First-principles data

DFT-r2SCAN run on monoclinic Sn2Ru2Y2C in C2/m finished: electric field gradient (EFG) Vzz at tin nuclei = 14.1 ×10²¹ V/m², ηQ(Sn) = 0.22, electric field gradient (EFG) Vzz at carbon nuclei = -3.71 ×10²¹ V/m², ηQ(C) = 0.25
DFT-r2SCAN run on Zn5Ga in Cmmm finished: electric field gradient (EFG) Vzz at gallium nuclei = 0.72 ×10²¹ V/m², ηQ(Ga) = 0.01, Ga quadrupolar coupling constant CQ (absolute value) = 2.97 MHz, Ga NQR frequency ν_NQR (highest line) = 1.49 MHz
r2SCAN+D4 run on monoclinic CdNH3F2 in Cm finished: formation energy from the elements = -1.27 eV atom⁻¹
DFT-PBEsol run on Rb3ErV2O8 in P-3m1, +2.4% biaxial strain in the (11-20) plane (remark: not the ground state) finished: V/N = 17.7 Å³ per atom
r2SCAN+U run on monoclinic FeKPO4 in P21/c finished: energy above the hull (EAH) = 0.0 meV/atom, density ρ = 3.06 g/cm^3
DFT-r2SCAN run on tetragonal FeMn2Ge in P4/mmm finished: maximum local moment m_max = 3.41 Bohr magnetons, saturation magnetization = 0.00 T, spin polarization ratio at the Fermi energy (absolute value) = 0.00 %, magnetic energy difference ΔE = E_other − EFM (lowest-energy other order) = -31 meV per magnetic atom
DFT-PBEsol run on Ni3Se4 in Fd-3m, +0.5% biaxial strain in the (001) plane finished: V/N = 17.1 Å³ per atom; vs experimental value: unstrained Ni3Se4 (C2/m): volume 16.79 Å³/atom (diffraction)
r2SCAN+rVV10 with HSE06 band edges run on cubic CdSe (100) covered by NdSF (001) (remark: 4f levels left out) finished: barrier height for holes going from the film to the substrate = -1.59 eV, barrier height for electrons going from the substrate to the film = -0.92 eV
DFT-HSE06 run on monoclinic MnAg4Y3S8 in C2/m finished: calculated bandgap energy = 0.53 eV
DFT-r2SCAN run on tetragonal ZnCdMg6O8 in P4/mmm finished: bulk elastic modulus = 165 GPa
r2SCAN+U run on monoclinic Mn3Ba2O8 in C2/m finished: net spin moment = 0.00 Bohr magnetons per atom
DFT-r2SCAN run on amorphous Si3N4, P on N's site, mean over sites, Fermi level at the valence band's top, against black P and N2 molecules (remark: the same calculation in HSE06 failed its lab check in oxides; a learned potential made the glass; a lower structure may be missing) finished: formation energy of the +1 charge state = 3.24 eV, formation energy of the 0 charge state = 3.77 eV, formation energy of the -1 charge state = 6.26 eV
DD-r2SCANH run on Na4CoO4 in P-1 (remark: not the ground state) finished: calculated widest band gap in the vicinity of the Fermi level = 4.588 eV, calculated energy separation between the highest filled and lowest empty states = 4.588 eV, maximum spin magnetic moment on a single atom = 3.297 Bohr magnetons
r2SCAN+rVV10 run on tetragonal Ag2Pd5Ce in I4/mmm, (001) surface plane finished: specific surface energy = 1.52 J m⁻²
r2SCAN+rVV10 run on orthorhombic BiBeY in Cmcm finished: bulk elastic modulus = 37 GPa
DFT-r2SCAN run on tetragonal CaBa2O2F2 in I4/mmm finished: electric field gradient (EFG) Vzz at barium nuclei = -7.73 ×10²¹ V/m², ηQ(Ba) = 0.00, Ba quadrupolar coupling constant CQ (absolute value) = 44.1 MHz, Ba NQR frequency ν_NQR (highest line) = 22.0 MHz, electric field gradient (EFG) Vzz at calcium nuclei = 8.56 ×10²¹ V/m², ηQ(Ca) = 0.00
DFT-r2SCAN run on cubic NbInSr2O6 in Fm-3m finished: energy above the hull (EAH) = 39 meV/atom, E_coh = 5.81 eV atom⁻¹, density ρ = 5.82 g/cm^3
DFT-r2SCAN run on trigonal RuPd in P-3m1, 4/4 superlattice finished: DOS near EF (about ±0.4 eV) = 1.190 states/eV per atom
DFT-r2SCAN run on tetragonal Zn8Ni4Sr in I4/mmm finished: stiffness matrix element C11 = 202 GPa, stiffness matrix element C12 = 50.0 GPa, stiffness matrix element C13 = 64.5 GPa, stiffness matrix element C33 = 207 GPa, stiffness matrix element C44 = 25.5 GPa, stiffness matrix element C66 = 19.7 GPa
HSE06 with spin–orbit coupling run on tetragonal Ti3PtSr4O12 in P4/m, holes finished: thermoelectric power at 900 K and a carrier density of 1e+18 cm⁻³ = 743 μV K⁻¹, thermoelectric power at 900 K and a carrier density of 1e+19 cm⁻³ = 544 μV K⁻¹, thermoelectric power at 900 K and a carrier density of 1e+20 cm⁻³ = 346 μV K⁻¹, thermoelectric power at 900 K and a carrier density of 1e+21 cm⁻³ = 144 μV K⁻¹
DD-r2SCANH run on BaO2 in Immm finished: calculated bandgap energy = 5.62 eV
DFT-r2SCAN run on tetragonal GaRuSc2C in P4/mmm, 99Ru Mössbauer parameters finished: Ru isomer shift δ (vs. Ru metal) = -0.12 mm/s, quadrupole coupling eQV_zz at the Ru site = -1.65 mm/s, electric field gradient (EFG) Vzz at ruthenium nuclei = -21.3 ×10²¹ V/m², ηQ(Ru) = 0.00
DFT-r2SCAN run on PbPuTiO6 in P-31c finished: effective density of states in the valence band at 300 K = 3.2e+19 per cm³, VB1–VB2 splitting in the spin channel of the VBM = 0.00 eV, ΔE to VB top of opposite spin = 0.71 eV
r2SCAN+rVV10 run on AlZr3C2 MAX phase in P63/mmc finished: bulk elastic modulus = 152 GPa
r2SCAN with HSE06 band edges run on α-quartz SiO2 in P3221, C on Si's site finished: zero-phonon line for electron capture in charge state +1 = 5.76 eV, lattice relaxation energy for electron capture by the +1 charge state = 2.75 eV, mean phonon energy Eph for capture of an electron by the +1 charge state = 60 meV, S (Huang–Rhys, lower bound) for e⁻ capture at q = +1 = 45.9, classical barrier height Eb for radiationless electron capture at defect charge +1 = 0.82 eV, luminescence band maximum for radiative capture of an electron by the defect with charge +1 = 3.01 eV
DFT-r2SCAN run on tetragonal ZnCu4Zr5 in P4/mmm finished: real permittivity ε′ at 633 nm = -2.2, optical dielectric constant (imaginary part, 633 nm) = 17
DFT-r2SCAN run on orthorhombic Al4NiTm in Cmcm finished: unscreened free-electron (Drude) plasma energy = 4.45 eV, minimum unscreened ħω_p over polarizations = 2.85 eV, energy of the lowest plasmon mode = 16.04 eV, solar-weighted absorptance of an optically thick sample = 38 %, visible light transmittance of a 10 nm film = 17 %, hyperbolic bandwidth = 0.00 eV
r2SCAN+rVV10 run on amorphous Si79Al12Zr9 oxynitride with 66% N (remark: a learned potential made the glass) finished: Cahill-Pohl minimum thermal conductivity at 300 K = 1.4 W/m·K, high-temperature k_min from the Cahill model = 2.0 W/m·K, longitudinal acoustic (LA) sound velocity vLA = 8.52 km s⁻¹, transverse sound velocity = 4.87 km s⁻¹
DFT-HSE06 run on monoclinic KC6HO4Cl2·2H2O in P21/c finished: calculated bandgap energy = 2.25 eV
DFT-r2SCAN run on Y2Ni2Ga in Immm (remark: without LO-TO splitting) finished: top zone-centre optical mode = 205 cm⁻¹
r2SCAN+rVV10 shifted to the HSE06 gap run on hexagonal PuLaH2I4 in P-6m2 finished: refractive index at 589 nm (E ⊥ c) = 2.25, nc(589 nm) = 2.17
DFT-r2SCAN run on monoclinic PdCaSr3 in C2/m finished: stiffness matrix element C11 = 32.7 GPa, stiffness matrix element C12 = 11.5 GPa, stiffness matrix element C13 = 10.4 GPa, stiffness matrix element C22 = 32.3 GPa, stiffness matrix element C23 = 10.7 GPa, stiffness matrix element C33 = 33.7 GPa